According to r2SCAN, at 0 K, by one route, Sr4Bi2O (I4mm, #107) has a spontaneous polarisation of 6.4 μC/cm².

At the PBEsol level, TaRhRu (P63/mmc) shows a lowest optical phonon at the zone centre (negative if imaginary) of 71.46 cm⁻¹.

According to r2SCAN, Sr3PdZn (P21/m, #11) has an elastic constant (C46) of -2.5 GPa.

According to r2SCAN, Zr3B4 (Immm, #71) has a formation energy of -0.9 eV per atom.

According to r2SCAN+rVV10, a-Sn18.9In8.1Si4.1W2.7O66.2 (remark: a learned potential made the glass; this method failed its lab check; its conductivities tend to be low) has a Allen-Feldman thermal conductivity (600 K) of 0.763 W/(m K).

According to GW (G0W0 from PBEsol), a two-dimensional crystal of ordered SnS1.5Se0.5 has a theoretical band gap of 2.4 eV.

According to r2SCAN+rVV10, La2ZnSe4 (Fd-3m, #227) has a highest phonon frequency of 216 cm-1, a highest longitudinal phonon frequency at gamma of 216 cm-1, a mean phonon frequency of 117 cm-1, a Debye temperature of the mean phonon frequency of 225 K, a widest phonon gap of 0 cm-1 and a zero point energy of 21.8 meV/atom.

According to r2SCAN+rVV10, HgBiSb (C2/m, #12) has a plasma frequency of 4.72 eV, a rms Fermi velocity of 9.96 ×10⁵ m/s, a resistivity times mean free path of 24.6 ×10⁻¹⁶ Ω m², a lowest plasma frequency of 3.07 eV, a highest plasma frequency of 6.77 eV and a resistivity times mean free path along best axis of 13.9 ×10⁻¹⁶ Ω m².

According to r2SCAN+D3(BJ), InGeS3 (C2/m) has a mean electron effective mass of 0.31 electron masses.

At the r2SCAN+D3(BJ) level, ordered W0.25Mo0.75STe (P-6m2, #187) shows a lattice constant a of 3.335 Å, a lattice constant c of 26.58 Å, a density of 7.204 g/cm³ and a mean distance to the nearest neighbour of 2.566 Å.

According to HSE06 with spin–orbit coupling, the Zn0.375Mg0.625S/ZnS heterojunction on a (001) Zn0.375Mg0.625S substrate has an electron barrier from the first layer into the second of -0.153 eV, a hole barrier from the first layer into the second of -0.698 eV, a theoretical first layer's gap of 3.982 eV and a theoretical second layer's gap of 3.131 eV.

According to r2SCAN+U, CaTi2O4(1 3 0) surface (Cmcm, #63) (CaO termination above 2 O, from the bulk band edges) has a surface electron affinity of 1.3 eV.

According to r2SCAN, RhPtP (Pcca, #54) has a mean interband ε2 from 800 to 2500 nm of 25.

According to r2SCAN with spin–orbit coupling, Ca2Co2P2N (C2/m, #12) has a spin magnetisation of 0.18 T.

Experimentally, TaN (hcp) has a Young's modulus of 575.6 GPa. At the r2SCAN level, delta-TaN (Fm-3m, #225) shows a shear modulus of 117 GPa and a Young's modulus of 316 GPa.

According to r2SCAN, La3Ag3Ga2 (Cmcm, #63) has a mean Bader basin volume (La) of 25.3 Å³, a mean Bader basin volume (Ag) of 26.7 Å³ and a mean Bader basin volume (Ga) of 23.0 Å³.

According to r2SCAN with HSE06 band edges, K at the Ba position (K_{Ba}) in BaAl4S7 (Pmn21, #31) has a unpaired electrons (charge +3) of 0.00, a unpaired electrons (charge 0) of 1 and a unpaired electrons (charge -1) of 0.00.

According to r2SCAN+rVV10, La2Cl5 (P21/m, #11) has a bulk modulus of 34 GPa.

According to HSE06 with spin–orbit coupling, holes in Pb3Ti2O7 (I4/mmm, #139) has a Seebeck coefficient at 600 K (doping 1e+18 per cm³) of 604 μV/K, a Seebeck coefficient at 600 K (doping 1e+19 per cm³) of 406 μV/K, a Seebeck coefficient at 600 K (doping 1e+20 per cm³) of 210 μV/K and a Seebeck coefficient at 600 K (doping 1e+21 per cm³) of 61 μV/K.

At the r2SCAN and HSE06 level, K4CuV5O15Cl (P4) shows an electronic permittivity of 3.23, an ionic permittivity of 6.60, a refractive index of 1.80, a birefringence of 0.229, a reflectance below the gap of 0.081 and an electronic polarisability of 43.5 Å³ per formula unit.

According to r2SCAN+SOC, TaVGe2Si2 (Amm2) has a density of states within about 0.2 eV of the Fermi level of 0.338 states/eV per atom.

At the PBEsol level, MgMnC2O6 (R-3, #148) (-0.5% biaxial strain in the (10-10) plane) shows a lowest optical phonon at the zone centre (negative if imaginary) of 170.9 cm⁻¹.

According to r2SCAN, Sm2SiO4Se (Pbcm, #57) has a rms displacement at 298 K (O, a) of 0.075 Å, a rms displacement at 298 K (O, b) of 0.077 Å, a rms displacement at 298 K (O, c) of 0.077 Å, a rms displacement at 298 K (Se, a) of 0.087 Å, a rms displacement at 298 K (Se, b) of 0.099 Å and a rms displacement at 298 K (Se, c) of 0.086 Å.

According to r2SCAN, RbKSbF5 (Cmcm, #63) has a r2SCAN gap without the coupling of 5.29 eV.

According to r2SCAN with HSE06 band edges, interstitial H in Cu2MgSiSeS3 (Cm) (in the growth that favours it most) has a formation energy with Fermi level in mid gap of 1.90 eV.

At the r2SCAN+rVV10 shifted to the HSE06 gap level, In2Se5 (Cc, #9) shows a refractive index at long wavelengths of 2.82, an electronic permittivity of 7.98, a refractive index at 589 nm of 3.27, a birefringence at long wavelengths of 0.165, a birefringence at 589 nm of 0.124 and an onset of direct absorption at 1 per μm of 2.05 eV.

In the lab, LiCl·H2O (Cmcm) shows a volume of 11.26 Å³/atom (173 K, diffraction). According to r2SCAN, LiCl·H2O (Cmcm) has a volume of 11 Å³ per atom.

At the r2SCAN+rVV10 level, Ac2MgNpS6 (P21/c, #14) shows a magnetisation of 0.14 T.

At the r2SCAN+rVV10 level, the (13-1) surface of MgGa2Te2Se2 (C2) shows a surface energy of 0.6 J/m².

At the SCAN+rVV10 level, Ag7In (Fm-3m) shows a formation energy of 0.0 eV per atom.

At the r2SCAN0 level, Rb2HfO3 (Cmcm) shows a theoretical band gap of 6.2 eV.

At the r2SCAN+U level, the (12-32) surface of Mn3WO6 (R-3) shows a surface energy of 0.9 J/m².